DFT results

compound  symmetry  system  theory  result  observed
In$_2$S$_4$Sc  Imma  -  r²SCAN  square root of the a-axis mean-square displacement of Sc at 298 K 0.107 angstrom; rms displacement of Sc along the b axis at 298 K 0.114 angstrom; rms displacement of Sc along c at 298 K 0.108 angstrom; square root of the a-axis mean-square displacement of In at 298 K 0.115 angstrom; rms displacement of In along the b axis at 298 K 0.118 angstrom; rms displacement of In along c at 298 K 0.118 angstrom  -
NiVO3  P-1  at 300 K  r²SCAN+U  frequency at 50% cumulative lattice thermal conductivity 83 cm⁻¹; frequency at 90% cumulative lattice thermal conductivity 225 cm⁻¹  -
AsFeTe  P2$_1$/c  -  r²SCAN  electron-phonon contribution to the band gap temperature coefficient at 300 K (fixed lattice) -0.30 meV/K; explicit (electron-phonon) part of the zero-point shift of E$_g$ -63 meV; constant-volume vibrational band-gap renormalisation at 300 K -119 meV  -
orthorhombic BaSiO$_3$(001)/triclinic HfZrO$_4$(110) [baddeleyite (110)] stack  -  -  r²SCAN+rVV10  work of separation 1.27 J/m^2; closest atomic contact across the interface 2.16 angstrom; interface dipole -1.70 eV  -
CrO$_4$Pa  Pbcn  -  r²SCAN+U  hole effective mass along a 5.5 m_e; c-axis hole mass m$_h$,c 10 m_e; effective mass of holes in the b direction 16 m_e  -
Ca$_2$CuRh$_3$Sb$_4$  P$\bar{4}$m2  -  r²SCAN  plasma energy ħω_p 4.42 eV; rms Fermi velocity ⟨v_F²⟩^(1/2) 5.69 ×10⁵ m/s; bulk resistivity × electron mean free path 15.0 ×10⁻¹⁶ Ω m²; minimum unscreened plasma frequency 3.23 eV; maximum Drude plasma frequency 4.91 eV; ρ$_{0λ}$ along the best axis 12.3 ×10⁻¹⁶ Ω m²  -
Pr5Bi3  P63/mcm  -  r²SCAN+rVV10  N_5d(E$_F$) of Pr in states/(eV·Pr atom) 1.20; N_6s(E$_F$) of Bi in states/(eV·Bi atom) 0.006; N_6p(E$_F$) of Bi in states/(eV·Bi atom) 0.085  -
Ca$_2$Mg$_4$Pd$_3$Pt  Amm2  -  r²SCAN  volume 20.7 Å³/atom  -
GdKMnTe$_3$  Cmcm  -  HSE06  calculated smallest valence-to-conduction band separation at the same k-point 2.30 eV; calculated E$_{gap}$ with SO coupling 1.95 eV  -
Pd$_3$Pt$_4$Ta  I4/mmm  -  r²SCAN  mean atoms-in-molecules (AIM) basin volume for Ta 11.6 Å3; mean atoms-in-molecules (AIM) basin volume for Pd 14.5 Å3; mean atoms-in-molecules (AIM) basin volume for Pt 16.9 Å3  -
Cu(O2)(SeO3)  P212121  -  r²SCAN  C44 21.3 GPa; C55 10.1 GPa; C66 9.8 GPa  -
diphosphorus triselenide  P$\bar{3}$m1  -  LDA  stiffness matrix element C44 9.82 GPa; Poisson's ratio (Hill) 0.284  -
AsCuGaPd$_4$  P4/mmm  -  SevenNet-0 (machine-learned potential)  lowest optical phonon frequency at Γ (imaginary shown as negative) 65.54 cm⁻¹  -
cuprous oxide  Ima2  -  r²SCAN+U+rVV10  calculated band gap E$_g$ 0.90 eV  Cu2O (cuprite, Pn-3m): band gap = 2.17 eV
indium germanate  Fd$\bar{3}$m  hole transport  r²SCAN + spin-orbit coupling  S (300 K, doping 1e+18 cm⁻³) 801 μV/K; S (300 K, doping 1e+19 cm⁻³) 602 μV/K; S (300 K, doping 1e+20 cm⁻³) 404 μV/K; S (300 K, doping 1e+21 cm⁻³) 207 μV/K  -
Sr23ZnNi24O72  Cm  -  r²SCAN+U  total magnetic moment per atom 0.00 μ_B/atom  -
monoclinic Y$_2$MoO$_6$(010) on top of cubic Cu$_3$NbS$_4$(110)  -  -  r²SCAN+rVV10 with HSE06 band edges  valence band offset ΔE$_v$ (positive if lower in Cu$_3$NbS$_4$) -2.10 eV; conduction band offset ΔE$_c$ (positive if lower in Cu$_3$NbS$_4$) -1.35 eV  -
As$_2$Ca  Pnma  -  r²SCAN  electric field gradient V$_{zz}$ at Ca 1.02 ×10²¹ V/m²; EFG asymmetry parameter η at the Ca site 0.42; Ca NQCC (absolute value) 1.00 MHz; highest nuclear quadrupole resonance frequency of calcium 0.211 MHz  -
MoReS$_8$TaZr  Pmm2  -  rVV10  DOS near E$_F$ (about ±0.4 eV) 0.410 states/eV per atom  -
Cl$_6$KNaTa  P$\bar{3}$1c  -  r²SCAN+rVV10  total magnetic moment per atom 0.11 μ_B/atom  -
MnSi$_2$Y$_2$  C2/m  -  r²SCAN  G-modulus 70.5 GPa; Young's modulus of elasticity 167 GPa; Poisson's ratio 0.18; mass per unit volume 4.75 g/cm3; hydrostatic bulk modulus 87.1 GPa; A$_U$ 0.17  -
AsLaP$_4$  P2$_1$/m  at 300 kelvin  r²SCAN  median mean free path Λ of thermal energy carriers 53 nm; thermal-conductivity-weighted median phonon group velocity 2.5 km/s; thermal-conductivity-weighted median phonon lifetime 17 ps  -
AsNdPd  P6$_3$/mmc  -  r²SCAN  N_5d(E$_F$) of Nd in states/(eV·Nd atom) 0.57; N_4d(E$_F$) of Pd in states/(eV·Pd atom) 0.064; N_4s(E$_F$) of As in states/(eV·As atom) 0.006; N_4p(E$_F$) of As in states/(eV·As atom) 0.084  -
RhBr3  C2/m  -  r²SCAN and r²SCAN+rVV10  ε$_s$ 6.7  -